{"formula": "Ca5MnS6", "sg": "C2/m, No. 12", "xc": "DFT-r2SCAN", "antiferromagnetic transition temperature [K]": 4.5, "magnetic transition temperature from mean-field theory (MFT) [K]": 6.0, "TCW [K]": -6.0, "magnon energy bandwidth [meV]": 0.64}
{"formula": "MoRh3V", "sg": "C2/c, No. 15", "xc": "DFT-r2SCAN", "N_3d(EF) of V in states/(eV·V atom)": 1.39, "N_4d(EF) of Mo in states/(eV·Mo atom)": 1.09, "N_4d(EF) of Rh in states/(eV·Rh atom)": 0.60}
{"formula": "Ru3Ga2Al", "sg": "Cmmm", "xc": "DFT-r2SCAN", "DOS at EF [per eV per atom]": 0.84}
{"formula": "La2ZnSi3", "sg": "P-6m2", "xc": "DFT-r2SCAN", "reflectivity for light of wavelength 450 nm [%]": 50, "reflectivity for light of wavelength 550 nm [%]": 51, "reflectivity for light of wavelength 633 nm [%]": 54, "reflectivity for light of wavelength 650 nm [%]": 54}
{"formula": "CoAsS", "sg": "Pmn21", "case": "N on S's site", "xc": "DFT-HSE06", "acceptor ionization energy (-/0) [eV]": 0.01, "trap depth Ec − Et (-/0) [eV]": 0.80}
{"formula": "Ag6Ge2S9Si", "sg": "Cc, No. 9", "xc": "r²SCAN+rVV10", "modulus of rigidity (G) [GPa]": 18, "modulus of elasticity in tension [GPa]": 47}
{"formula": "MgO8Sb4", "sg": "P-1, No. 2", "xc": "TM", "harmonic mean of the directional hole effective masses [m_e]": 1.515, "median optical transition energy [eV]": 5.314}
{"formula": "MoNiPtRh", "sg": "I-4m2, No. 119", "xc": "DFT-r2SCAN", "E_form [eV per atom]": -0.2}
{"formula": "Al3Hf2Pt", "sg": "P6_3/mmc, No. 194", "xc": "DFT-r2SCAN", "remark": "metallic, and in good metals electrons carry most of the heat", "K/μ": 1.54, "speed of sound (longitudinal) [km/s]": 5.24, "transverse acoustic velocity [km/s]": 3.09, "average sound speed v_avg [km/s]": 3.42, "Debye temperature [K]": 398, "κph,min [W/m·K]": 0.97}
{"formula": "C4H4ClN3", "sg": "P2_1/c, No. 14", "xc": "r²SCAN+rVV10", "second-order elastic constant C44 [GPa]": 6.9, "second-order elastic constant C55 [GPa]": 1.3, "second-order elastic constant C66 [GPa]": 6.7, "second-order elastic constant C15 [GPa]": -0.1, "second-order elastic constant C25 [GPa]": -2.5, "second-order elastic constant C35 [GPa]": -5.3}
{"formula": "AlGeNaSe4", "sg": "I-4, No. 82", "case": "keeping the AgAlGeSe4 lattice", "xc": "DFT-HSE06", "calculated direct gap Eg,dir [eV]": 3.180}
{"formula": "AsS3Sc", "sg": "Pnma, No. 62", "case": "H_{i} center", "xc": "r²SCAN+rVV10 with HSE06 band edges", "trap level Et − Ev (-/+) [eV]": 1.42, "trap depth Ec − Et (-/+) [eV]": 0.17}
{"formula": "AsCNbTi", "sg": "P-3m1, No. 164", "case": "B_{C} center (next to 6 Nb), 1 in every 8 substituted", "xc": "OFR2", "density of states N(E) averaged over approximately EF ± 0.4 eV [states/eV per atom]": 0.318}
{"formula": "AsIn3Se3", "sg": "Cm, No. 8", "xc": "r²SCAN and r²SCAN+rVV10", "static dielectric constant": 13}
{"formula": "Sc3RhGaAl2Ge2", "sg": "Amm2", "xc": "DFT-r2SCAN", "temperature coefficient of resistance (TCR) at 300 K [% per K]": 0.38, "resistivity ρ at T = 77 K [μΩ·cm]": 5.3, "8 nm wire resistivity at 300 K along the best of three axes [μΩ·cm]": 60, "current-weighted electron mean free path at 300 K [nm]": 7.9, "Drude relaxation time at 300 K [fs]": 15, "electronic thermal conductivity LσT at 300 K (Wiedemann–Franz) [W/m·K]": 17}
{"formula": "BaF6Zr", "sg": "Fm-3m, No. 225", "case": "(110)-plane biaxial strain: -2.25%", "xc": "DFT-PBEsol", "cell volume per atom [Å3/atom]": 23, "experiment": "unstrained BaF6Zr (Cmme): volume = 15.02 Å³/atom (293 K, diffraction)"}
{"formula": "Be3K2Se4", "sg": "P2/c, No. 13", "xc": "r²SCAN shifted to the HSE06 gap", "direct absorption edge (α = 1 μm⁻¹) [eV]": 4.66, "calculated onset energy in excess of the band gap Eg [eV]": 0.68, "direct absorption edge (α = 10 μm⁻¹) [eV]": 5.04, "direct contribution to the absorption coefficient at 589 nm [per μm]": 0.00, "ideal solar conversion efficiency of a 0.5 micron thick PV cell without phonon-assisted absorption [%]": 0.0}
{"formula": "ordered W0.5Mo0.5STe", "sg": "P-3m1, No. 164", "case": "Br_{Te} center (site 2 of 2), 6.25% Br doping", "xc": "r²SCAN+rVV10", "remark": "doubtful", "total spin moment ms of the cell [μB]": 0.140, "largest on-site spin moment [μB]": 0.033}
{"formula": "AtBrMg", "sg": "C2/m, No. 12", "case": "free-standing 2D crystal, 1-layer", "xc": "r²SCAN+D3(BJ)", "cleavage energy [J/m²]": 0.2}
{"formula": "BaCaB4C4", "sg": "P4/nbm", "xc": "DFT-r2SCAN", "magnetic moment [Bohr magnetons per atom]": 0.0}
{"formula": "PdSnTe", "sg": "P2_13, No. 198", "xc": "DFT-r2SCAN", "bulk modulus B0 [GPa]": 86}
{"formula": "MgSc2Nb3N6", "sg": "C2/m", "xc": "DFT-r2SCAN", "width of the photon-energy range with hyperbolic dispersion [eV]": 0.62, "mean imaginary part of the interband dielectric function from 800 to 2500 nm": 23}
{"formula": "Al9Ca3Ga2", "sg": "Immm, No. 71", "xc": "DFT-r2SCAN", "ε′(633 nm)": -5.0, "imaginary part of the dielectric function at 633 nm": 30}
{"formula": "As4V7", "sg": "C2/m, No. 12", "xc": "DFT-r2SCAN", "magnetic moment [Bohr magnetons per atom]": 0.0}